1. triclinic NiB8 (P-1, #2): DFT-r2SCAN volume 7.5 Å3/atom
2. orthorhombic Ba3Pt2In9 (Immm, #71): DFT-r2SCAN volume 27.6 Å3/atom
3. trigonal CsFeIO6 (P312, #149): DFT-r2SCAN volume 16.9 Å3/atom
4. monoclinic Rb3TlNp2S6 (C2/m, #12): r2SCAN+rVV10 volume 29.0 Å3/atom
5. orthorhombic PdAg5 (Cmmm, #65): DFT-PBEsol volume 16.2 Å3/atom
6. tetragonal S (I4/mmm, #139): rVV10 volume 22.8 Å3/atom; vs lab value: S (Fddd): volume 25.76 Å³/atom (298 K, diffraction)
7. YNiCu (Pmma): DFT-r2SCAN volume 17.7 Å3/atom
8. monoclinic Rb2Tb2ZrS6 (C2/m, #12): r2SCAN+rVV10 volume 28.1 Å3/atom